DFT results

formula & symmetry & functional & remark & result & experimental value \\
\hline
ScZrCoRu & P4mm & r²SCAN & - & elastic tensor component C11 284 GPa; elastic tensor component C12 71.9 GPa; elastic tensor component C13 81.7 GPa; elastic tensor component C33 231 GPa; elastic tensor component C44 63.9 GPa; elastic tensor component C66 64.8 GPa & - \\
Er3Rh3Ga8 & Immm & r²SCAN & - & elastic tensor component C44 51.5 GPa; elastic tensor component C55 75.3 GPa; elastic tensor component C66 54.4 GPa & - \\
DyTiO3Cl & C2/m & r²SCAN & - & elastic tensor component C44 39.1 GPa; elastic tensor component C55 47.3 GPa; elastic tensor component C66 38.5 GPa; elastic tensor component C15 -28.1 GPa; elastic tensor component C25 6.1 GPa; elastic tensor component C35 -6.5 GPa & - \\
Sc5Ni4Si6 & Immm & r²SCAN & - & elastic tensor component C11 240 GPa; elastic tensor component C12 92.8 GPa; elastic tensor component C13 65.5 GPa; elastic tensor component C22 259 GPa; elastic tensor component C23 81.3 GPa; elastic tensor component C33 227 GPa & - \\
Y2VO4(AsO4) & I-4m2 & r²SCAN & - & elastic tensor component C11 251 GPa; elastic tensor component C12 45.0 GPa; elastic tensor component C13 91.1 GPa; elastic tensor component C33 326 GPa; elastic tensor component C44 57.0 GPa; elastic tensor component C66 18.5 GPa & - \\
Ti2V5Mo4 & C2/m & r²SCAN & - & elastic tensor component C11 303 GPa; elastic tensor component C12 139 GPa; elastic tensor component C13 145 GPa; elastic tensor component C22 316 GPa; elastic tensor component C23 130 GPa; elastic tensor component C33 290 GPa & - \\
La2Mo3O12 & P-421m & r²SCAN & - & elastic tensor component C11 90.5 GPa; elastic tensor component C12 37.7 GPa; elastic tensor component C13 32.4 GPa; elastic tensor component C33 81.5 GPa; elastic tensor component C44 18.3 GPa; elastic tensor component C66 22.4 GPa & - \\
Y2SiO4S & Pbcm & r²SCAN & - & elastic tensor component C44 61.0 GPa; elastic tensor component C55 54.6 GPa; elastic tensor component C66 74.8 GPa & - \\
HfCuGaAl & Pmmm & r²SCAN & - & elastic tensor component C11 212 GPa; elastic tensor component C12 88.2 GPa; elastic tensor component C13 92.2 GPa; elastic tensor component C22 223 GPa; elastic tensor component C23 72.2 GPa; elastic tensor component C33 206 GPa & - \\
CrNbSe4S & P21/m & r2SCAN+rVV10 & - & elastic tensor component C44 22.9 GPa; elastic tensor component C55 17.2 GPa; elastic tensor component C66 25.2 GPa; elastic tensor component C15 -11.5 GPa; elastic tensor component C25 -2.1 GPa; elastic tensor component C35 -10.8 GPa & - \\
ZrPS & Immm & r²SCAN & - & elastic tensor component C11 187 GPa; elastic tensor component C12 51.4 GPa; elastic tensor component C13 68.5 GPa; elastic tensor component C22 328 GPa; elastic tensor component C23 71.6 GPa; elastic tensor component C33 210 GPa & - \\
C3H4N4 & P-1 & r2SCAN+rVV10 & - & elastic tensor component C44 8.0 GPa; elastic tensor component C55 15.3 GPa; elastic tensor component C66 15.7 GPa; elastic tensor component C14 -2.2 GPa; elastic tensor component C15 -10.8 GPa; elastic tensor component C16 2.8 GPa & - \\
Y2(CO3)3 & I213 & r²SCAN & - & elastic tensor component C11 152 GPa; elastic tensor component C12 28.8 GPa; elastic tensor component C44 19.2 GPa & - \\
LaZn2In & Pmma & r²SCAN & elastically unstable & elastic tensor component C44 34.9 GPa; elastic tensor component C55 -0.8 GPa; elastic tensor component C66 54.1 GPa & - \\
Cs2GaSb2 & Pnma & r2SCAN+rVV10 & - & elastic tensor component C11 29.5 GPa; elastic tensor component C12 12.1 GPa; elastic tensor component C13 5.4 GPa; elastic tensor component C22 26.8 GPa; elastic tensor component C23 5.2 GPa; elastic tensor component C33 50.1 GPa & - \\
FeAu2ScO6 & C2/c & r2SCAN+U & - & elastic tensor component C11 273 GPa; elastic tensor component C12 98.9 GPa; elastic tensor component C13 140 GPa; elastic tensor component C22 302 GPa; elastic tensor component C23 67.2 GPa; elastic tensor component C33 199 GPa & - \\
C28H32CdN2O4P2S4 & P-1 & r2SCAN+rVV10 & - & elastic tensor component C44 8.3 GPa; elastic tensor component C55 7.4 GPa; elastic tensor component C66 4.5 GPa; elastic tensor component C14 -2.2 GPa; elastic tensor component C15 6.3 GPa; elastic tensor component C16 0.0 GPa & - \\
Ba2V3O9 & P21 & PBEsol+U & - & elastic tensor component C46 -0.2 GPa & - \\
WO(AsO4) & C2/c & r2SCAN+U & - & elastic tensor component C44 43.8 GPa; elastic tensor component C55 126 GPa; elastic tensor component C66 35.2 GPa; elastic tensor component C15 48.6 GPa; elastic tensor component C25 2.7 GPa; elastic tensor component C35 -67.1 GPa & - \\
Er(IO3)3·2H2O & P-1 & r2SCAN+rVV10 & - & elastic tensor component C11 95.6 GPa; elastic tensor component C12 21.9 GPa; elastic tensor component C13 30.8 GPa; elastic tensor component C22 58.7 GPa; elastic tensor component C23 26.3 GPa; elastic tensor component C33 74.3 GPa & - \\
Ca7Ag3N2 & Cmmm & r²SCAN & - & elastic tensor component C11 90.3 GPa; elastic tensor component C12 30.3 GPa; elastic tensor component C13 27.3 GPa; elastic tensor component C22 69.5 GPa; elastic tensor component C23 25.3 GPa; elastic tensor component C33 94.4 GPa & - \\
Mg3Zn4Ga2 & C2/m & r²SCAN & - & elastic tensor component C46 -11.9 GPa & - \\
SrPTe3 & P21/c & r2SCAN+rVV10 & - & elastic tensor component C44 18.6 GPa; elastic tensor component C55 16.6 GPa; elastic tensor component C66 12.3 GPa; elastic tensor component C15 -3.8 GPa; elastic tensor component C25 2.4 GPa; elastic tensor component C35 3.4 GPa & - \\
Rh3Zn2Ga & Cmmm & r²SCAN & - & elastic tensor component C11 338 GPa; elastic tensor component C12 116 GPa; elastic tensor component C13 155 GPa; elastic tensor component C22 337 GPa; elastic tensor component C23 155 GPa; elastic tensor component C33 296 GPa & - \\
CeNi9In2 & P4/mbm & r²SCAN & - & elastic tensor component C11 272 GPa; elastic tensor component C12 108 GPa; elastic tensor component C13 104 GPa; elastic tensor component C33 241 GPa; elastic tensor component C44 55.7 GPa; elastic tensor component C66 85.9 GPa & - \\
BaZr3O4F6 & Fm-3m & r²SCAN & - & elastic tensor component C11 249 GPa; elastic tensor component C12 126 GPa; elastic tensor component C44 78.6 GPa & - \\
SrTi11O20 & P-1 & r2SCAN+U & - & elastic tensor component C44 82.3 GPa; elastic tensor component C55 91.6 GPa; elastic tensor component C66 77.2 GPa; elastic tensor component C14 0.7 GPa; elastic tensor component C15 -8.6 GPa; elastic tensor component C16 -5.1 GPa & - \\
MoFe2Ni & I-4m2 & r²SCAN & - & elastic tensor component C11 239 GPa; elastic tensor component C12 181 GPa; elastic tensor component C13 170 GPa; elastic tensor component C33 293 GPa; elastic tensor component C44 103 GPa; elastic tensor component C66 152 GPa & - \\
DyCr2Si2 & I4/mmm & r²SCAN & - & elastic tensor component C11 159 GPa; elastic tensor component C12 79.1 GPa; elastic tensor component C13 57.4 GPa; elastic tensor component C33 223 GPa; elastic tensor component C44 90.0 GPa; elastic tensor component C66 75.1 GPa & - \\
Sr3Cu4Ga2 & C2/m & r²SCAN & - & elastic tensor component C46 8.3 GPa & - \\
Ca2YPt & Amm2 & r²SCAN & - & elastic tensor component C44 21.8 GPa; elastic tensor component C55 17.4 GPa; elastic tensor component C66 21.4 GPa & - \\
Bi12TiO20 & I23 & r²SCAN & - & elastic tensor component C11 127 GPa; elastic tensor component C12 28.5 GPa; elastic tensor component C44 23.5 GPa & C11 = 112 GPa (295 K, piezoelectric resonance), C12 = 26 GPa (295 K, piezoelectric resonance), C44 = 24 GPa (295 K) \\